Compound, Symmetry, Case, observed, Method, Remark, Result
In₂Al₅P₃As₄, No. 160, "Sn_P (next to 4 Al), 1 in 9", -, r²SCAN+D3(BJ)-ATM, -, theoretical maximum gap around the Fermi energy 1.202 eV; theoretical highest occupied to lowest unoccupied eigenvalue gap 0.000 eV
Y2(CN2)3, C2/m, at 300 K, -, r2SCAN meta-GGA, -, κ_L 9.5 W/mK; lattice thermal conductivity κ_l in the absence of isotopic disorder 9.5 W/mK; lattice thermal conductivity including grain-boundary scattering (100 nm grains) 6.4 W/mK; thermal diffusivity due to phonons 4.5 mm²/s; isochoric heat capacity per unit volume 2.11 MJ/(m³ K); heat-capacity-weighted anharmonic linewidth-to-frequency ratio in percent 1.5
SrSi4O9, P321, -, -, r2SCAN meta-GGA, -, theoretical electronic band gap 5.50 eV
ScNi2Ga2, I4/mmm, -, -, r2SCAN meta-GGA, -, cell volume per atom 14.8 A^3/atom
Ba₂AgSbO₆, No. 87, -, -, HSE06 hybrid DFT, -, high-frequency dielectric constant 5.91; optical refractive index 2.43; birefringence magnitude 0.535; below-gap reflectance 0.174; electronic polarizability 21.6 Å³ per formula unit
Sc4Mg3Pd, P4/mmm, -, -, r2SCAN meta-GGA, -, intensity reflection coefficient at 450 nm 51 %; intensity reflection coefficient at 550 nm 51 %; intensity reflection coefficient at 633 nm 53 %; intensity reflection coefficient at 650 nm 54 %
LaRu₄P₁₂, No. 204, -, -, r2SCAN meta-GGA, -, (V_xx − V_yy)/V_zz at the P site 0.58
Nb₈Ge, No. 69, -, -, r2SCAN meta-GGA, -, energy below which phonons contribute half of the electrical resistivity at 77 K 12 meV
MgZn₂O₃, No. 36, -, "MgZn2O3 (alloy, P63mc): band gap = 3.99 eV (film, optical transmission)", HSE06 hybrid DFT, -, theoretical E_g^dir 3.41 eV; theoretical density 4.73 g/cm³; energy above the convex hull of competing phases 25 meV atom⁻¹
CoAl₇, No. 10, -, -, r2SCAN meta-GGA, -, "near-Fermi-level density of states (DOS, window half-width ≈ 0.2 eV) 0.434 states/eV per atom"
TlCu₂AsBr₆, No. 148, -, -, r²SCAN+SOC, -, spin-orbit-induced spin splitting in the valence band 0.00 meV; valence-band linear Rashba/Dresselhaus spin-splitting coefficient 0.00 eV Å; spin-orbit-induced spin splitting in the conduction band 0.00 meV; conduction band spin splitting parameter α_c 0.00 eV Å
RbMgAsI₆, No. 149, Li_Mg, -, r²SCAN+rVV10 with HSE06 band edges, further charges may be stable, zero-phonon line for electron capture in charge state 0 2.02 eV; relaxation energy for electron capture in charge state 0 1.16 eV; mean phonon energy E_ph for capture of an electron by the 0 charge state 15 meV; lower bound on the Huang–Rhys factor S for electron capture in charge state 0 77.5; classical nonradiative multiphonon (NMP) barrier for electron capture in charge state 0 0.16 eV; peak emission energy E_em for electron capture at charge 0 (if radiative) 0.86 eV